Task: estimate the r²SCAN result for NaBaOs4P4 (Cmmm).
Answer: cell volume per atom 19.5 Å³/atom

Task: estimate the r²SCAN result for TaVSi (P3m1, #156).
Answer: lowest zone-center optical phonon frequency (negative if imaginary) 154.8 1/cm

Q: What does HSE give for LuScCm2O6 (P21/c, #14)?
A: The calculated lowest direct bandgap is 5.83 eV.

Task: estimate the GGA-PBEsol result for rock-salt CsCl (Fm-3m, #225).
Answer: cell volume per atom 41.1 Å³/atom
Experimentally, it has a volume of 43.24 Å³/atom (diffraction).

Task: estimate the r²SCAN result for RbVMoO6 (P1, #1) (non-spin-polarized).
Answer: crystal density 4.02 g cm⁻³ and E_coh per atom 5.46 eV per atom

Task: estimate the r2SCAN+rVV10 result for CuFeSiO4 (I-4, #82).
Answer: total magnetic moment per atom 0.00 Bohr magnetons per atom

Q: What does r2SCAN+rVV10 give for antifluorite Rb2Se (Fm-3m, #225)?
A: The total magnetic moment per atom is 0.00 Bohr magnetons per atom.

Q: What does r2SCAN+U give for Sr5Co2Fe2O11 (I4/mmm, #139)?
A: The crystal density is 5.26 g cm⁻³.

Task: estimate the r2SCAN+rVV10 result for TlReSe2 (R3).
Answer: calculated lowest direct bandgap 1.17 eV

Q: What does r²SCAN give for Zn2(BF4)As (P212121, #19)?
A: The total magnetic moment per atom is 0.00 Bohr magnetons per atom.

Q: What does r2SCAN+rVV10 give for CsCr2OS2 (Pmma, #51)?
A: The crystal density is 4.53 g cm⁻³, the E_hull (compound itself excluded from the hull) is 2 meV/atom, the E_coh per atom is 4.39 eV per atom and the electronic DOS g(E_F) is 0.22 per eV per atom.

Task: estimate the r²SCAN result for KNa2Ag3Sb2 (R-3m, #166).
Answer: enthalpy of formation -0.39 eV per atom